Formula & Space group & System & measured & Theory & Incompressibility [GPa] \\
\hline
rock-salt NaBr & Fm-3m & - & bulk modulus 19.9 GPa (rocksalt, 293 K) & PET-OMAD-S (machine-learned potential) & 21 \\
CuBr & Fm$\bar{3}$m & - & CuBr (F-43m): bulk modulus 36.6 GPa (powder, high-pressure neutron diffraction) & PBEsol & 67 \\
Ni$_2$Y & Fd$\bar{3}$m & ISPIN = 1 & - & PBE & 118 \\
AuAlS2 & R-3m & - & - & r2SCAN & 88 \\
SrSi2 & P-3m1 & - & SrSi2 (SrSi2 type, P4332): bulk modulus 50.3 GPa & PET-OMat-S (machine-learned potential) & 54 \\
Ru$_3$Cu & P4/mmm & - & - & PBE & 247 \\
B$_{32}$O$_{27}$S$_{14}$ & P1 & - & - & r²SCAN+rVV10 & 56 \\
MgZnO2 & R3m & +1.5% uniaxial strain along [11-20] & - & PBEsol & 130 \\
SiGe$_7$ & P$\bar{4}$3m & - & - & PBE & 62 \\
Al$_3$V$_2$TaB$_3$ & Cmcm & - & - & PBE & 178 \\
HgCdSe$_2$ & R3m & - & - & PBEsol & 52 \\
Pa$_2$O$_5$ & P6$_3$/mmc & ISPIN = 1 & - & r²SCAN+U & 207 \\
HoSeF & Pnma & - & - & r²SCAN+rVV10 & 86 \\
TaTiCN & P4/mmm & - & - & MACE-MPA-0 (machine-learned potential) & 309 \\
layered RhLiO$_2$ & R$\bar{3}$m & - & - & PET-OMAD-S (machine-learned potential) & 121 \\
Au$_2$PdO$_4$ & I4$_1$/a & - & - & r²SCAN+rVV10 & 50 \\